Q: What does PBEsol give for Sc<sub>3</sub>SeS<sub>2</sub> (Immm) (compare: mixture)?
A: The volume in PBEsol is 17.91 Å³ per atom and the formation energy in PBEsol is -1.893 eV per atom.

Task: estimate the HSE06 result for TmCrTeO<sub>6</sub> (P-31c) (remark: 4f levels left out).
Answer: computed least direct gap 4.67 eV and computed band gap with spin-orbit coupling 4.47 eV

Task: estimate the r²SCAN result for MgSiAsP (Cc).
Answer: rms displacement along one axis at 298 K (Mg) 0.111 Å, rms displacement along one axis at 298 K (Si) 0.086 Å, rms displacement along one axis at 298 K (As) 0.092 Å and rms displacement along one axis at 298 K (P) 0.091 Å

Task: estimate the r²SCAN result for In<sub>5</sub>N<sub>4</sub>P (R3m) (ε_[11-20] = +1%, uniaxial).
Answer: lattice constant a 3.635 Å, lattice constant c 45.40 Å, density 6.294 g/cm³, mean distance to the nearest neighbour 2.199 Å, shortest distance from N to its first shell of neighbours 2.148 Å and longest distance from N to its first shell of neighbours 2.216 Å

Task: estimate the EAM (force field) result for Co<sub>4</sub>Ag<sub>3</sub> (R-3m) (ε_[11-20] = -0.75%, uniaxial).
Answer: energy relative to the unstrained cell 0.357 meV/atom and uniaxial stress, positive in tension -1.105 GPa

Q: What does r2SCAN+rVV10 give for ZnF<sub>2</sub>(101) deposited on BaSiO<sub>3</sub>(001)?
A: The work of separation is 1.06 J/m², the shortest distance across is 1.99 Å and the interface dipole is 2.68 eV.

Q: What does r²SCAN give for CoPdGe<sub>4</sub> (R-3m) (under biaxial strain of -1% in the (0001) plane)?
A: The lowest optical phonon at the zone centre (negative if imaginary) is 58.76 cm⁻¹.

Task: estimate the r2SCAN+rVV10 result for C<sub>15</sub>H<sub>15</sub>NSe<sub>2</sub> (P-1).
Answer: electron density of states mass 2.9 m_e, effective density of conduction states at 300 K 1.2e+20 per cm³, distance to the next conduction band 0.01 eV, hole mass 13 m_e, hole density of states mass 9.1 m_e and effective density of valence states at 300 K 6.9e+20 per cm³

Q: What does PBEsol+DMFT give for the (100) surface of AgCuF<sub>3</sub> (Pnma) (5.5 Å thick)?
A: The largest lasting moment of a d shell in the paramagnet is 0.953 μB and the largest instantaneous moment of a d shell is 0.983 μB.

Q: What does HSE06 give for Cs<sub>3</sub>DyY<sub>2</sub>Se<sub>6</sub> (C2/m) (remark: 4f levels left out)?
A: The computed least direct gap is 3.07 eV.

Task: estimate the PBEsol result for Au substituting for Si in Y5Si3 (P63/mcm) (1 in 12).
Answer: substitution energy 0.62 eV

Task: estimate the Eliashberg theory (on r2SCAN's linear response, with PBEsol's spin-orbit correction) result for Li<sub>2</sub>LaAu (Pmmn).
Answer: Sommerfeld coefficient γ in r2SCAN, with any correction for spin-orbit coupling 7.98 mJ/(mol K²), superconducting temperature by anisotropic Eliashberg theory in r2SCAN, with any correction for spin-orbit coupling 0.6 K, electron-phonon coupling λ 0.51, superconducting temperature by isotropic Eliashberg theory 0.6 K, London penetration depth without defects in r2SCAN, with any correction for spin-orbit coupling 89 nm and coherence length without defects in r2SCAN, with any correction for spin-orbit coupling 509 nm

Task: estimate the r²SCAN result for Nb<sub>4</sub>GaSi (P4/mcc) (remark: metallic, and in good metals electrons carry most of the heat).
Answer: bulk over shear modulus 1.73, longitudinal sound speed 6.53 km/s, transverse sound speed 3.73 km/s, mean sound speed 4.15 km/s, Debye temperature 483 K and minimum lattice thermal conductivity 1.2 W/(m K)

Q: What does r2SCAN+rVV10 give for CaBiSe2F (P4/nmm)?
A: The computed band gap is 0.84 eV.

Task: estimate the r2SCAN with HSE06 band edges result for Fe on Mg's site in MgZn2S3 (Imm2) (in the growth that favours it most).
Answer: formation energy with Fermi level in mid gap 0.18 eV

Task: estimate the r2SCAN+rVV10 with HSE06 band edges result for Pnma MgB4(101) on R3m GeTe(11-20).
Answer: conduction offset (film less substrate) 0.30 eV

Task: estimate the r2SCAN+rVV10 result for HfNa2PbTe4 (P2/m, No. 10).
Answer: distance to the next valence band 0.27 eV

Task: estimate the r²SCAN result for Mn<sub>4</sub>Co<sub>5</sub>Ga (P4/mmm).
Answer: electrons per atom (filled shells, Mn 3d) 5.7, band centre from the Fermi level (filled shells, Mn 3d) -2.13 eV, electrons per atom (filled shells, Co 3d) 7.9, band centre from the Fermi level (filled shells, Co 3d) -1.82 eV, electrons per atom (filled shells, Ga 4s) 1.1 and band centre from the Fermi level (filled shells, Ga 4s) -7.47 eV

Task: estimate the r²SCAN result for SrPd<sub>9</sub>Ge<sub>2</sub> (I4<sub>1</sub>/amd).
Answer: volume 16.7 Å³/atom

As measured, SnS (orthorhombic (GeS-type, Pnma)) has a band gap of 1.16 eV (single crystal, 20 K, x-polarised optical absorption). As measured, SnS (orthorhombic layered, Pnma) has a smallest direct gap of 1.33 eV (single crystal, 300 K, spectroscopic ellipsometry).
Q: What does GW (G0W0 from HSE06) give for β-tin monosulfide (Cmcm)?
A: The computed least direct gap is 1.23 eV, the quasiparticle weight at valence top is 0.79, the quasiparticle weight at conduction bottom is 0.80, the computed band gap with spin-orbit coupling is 0.75 eV and the computed least direct gap with spin-orbit coupling is 1.19 eV.

Task: estimate the r2SCAN+rVV10 result for amorphous 81.7SiO<sub>2</sub>-9.5P<sub>2</sub>O<sub>5</sub>-8.9B<sub>2</sub>O<sub>3</sub> (mol%) (remark: a learned potential made the glass; the cells have voids).
Answer: density 2.19 g/cm³

Q: What does r²SCAN give for V2Co3Ni3 (Pmmm)?
A: The mean Bader basin volume (V) is 9.1 Å³, the mean Bader basin volume (Co) is 11.5 Å³ and the mean Bader basin volume (Ni) is 11.6 Å³.

Q: What does r²SCAN give for Sc<sub>2</sub>CoAu (P4/mmm)?
A: The field gradient Vzz (Sc) is 0.35 ×10²¹ V/m², the quadrupole coupling size (Sc) is 1.89 MHz, the highest NQR line (Sc) is 0.394 MHz, the field gradient Vzz (Co) is -2.37 ×10²¹ V/m² and the field gradient's asymmetry (Co) is 0.00.

Q: What does r2SCAN+rVV10 give for TaN(10-10) (P-6m2) deposited on cubic ZrO<sub>2</sub>(110), lattice match 2?
A: The shortest distance across is 1.86 Å and the interface dipole is 2.40 eV.

Q: What does r²SCAN give for Y<sub>2</sub>CuIn<sub>3</sub> (P3m1)?
A: The states at the Fermi level per eV per atom of its element (Y 4d) is 0.27, the states at the Fermi level per eV per atom of its element (Cu 3d) is 0.040, the states at the Fermi level per eV per atom of its element (In 5s) is 0.007 and the states at the Fermi level per eV per atom of its element (In 5p) is 0.077.

Q: What does HSE06 give for U<sub>3</sub>F<sub>12</sub>·H<sub>2</sub>O (Cm)?
A: The sizes of the largest moments within atomic spheres (U) is 1.70 μB.

Task: estimate the WC result for the (10-10) surface of K2HfH6 (P-62m) (21.7 Å film).
Answer: surface electron affinity 0.72 eV

Task: estimate the r2SCAN+U result for FrMnAtO<sub>6</sub> (P312).
Answer: distance to the next valence band of its spin 0.12 eV

Q: What does r²SCAN give for Sr<sub>3</sub>Pt<sub>7</sub>Ga<sub>2</sub> (R-3m)?
A: The reflectance (450 nm) is 57 %, the reflectance (550 nm) is 60 %, the reflectance (633 nm) is 59 % and the reflectance (650 nm) is 59 %.

Q: What does r2SCAN+rVV10 give for C<sub>5</sub>H<sub>4</sub>O<sub>3</sub> (P2<sub>1</sub>2<sub>1</sub>2<sub>1</sub>)?
A: The electron density of states mass is 7.5 m_e, the effective density of conduction states at 300 K is 5.1e+20 per cm³, the distance to the next conduction band is 0.00 eV, the hole mass is 5.7 m_e, the hole density of states mass is 9.2 m_e and the effective density of valence states at 300 K is 7e+20 per cm³.

Task: estimate the r²SCAN result for zirconium (R-3m).
Answer: states at the Fermi level per eV per atom of its element (Zr 4d) 0.90

Task: estimate the r²SCAN result for CuFeBr2I2 (P1) (+2% biaxial strain in the (010) plane).
Answer: volume 34.6 Å³/atom